Computed values

Formula & Symmetry & System & experiment & Theory & Remark & Result \\
\hline
ThInRbBr6 & P-31c & - & - & r2SCAN+rVV10 & - & zz component of the Br electric-field-gradient tensor in its principal axis system -6.60 ×10²¹ V/m²; EFG asymmetry (Br) 0.73; unsigned quadrupole coupling constant (QCC) of Br 49.3 MHz; Br NQR frequency ν_NQR (highest line) 26.8 MHz \\
NaCl-type copper(I) bromide & - & - & CuBr (F-43m): volume 23.09 Å³/atom (diffraction) & r2SCAN & - & average volume per atom 19.2 Å^3/atom \\
ordered Cd0.25Zn0.75O & R3m & -0.8% biaxial strain in the (11-20) plane & Cd0.25Zn0.75O (alloy, P63mc): band gap 2.46 eV (film, near-band-edge luminescence) & LDA & doubtful: the gap is so narrow that the bands may be crossed or inverted & calculated E_g 0.11 eV \\
NiFeNb6 & Pm-3 & - & - & r2SCAN & - & avg. spin mag. moment per Fe integration sphere 2.51 Bohr magnetons \\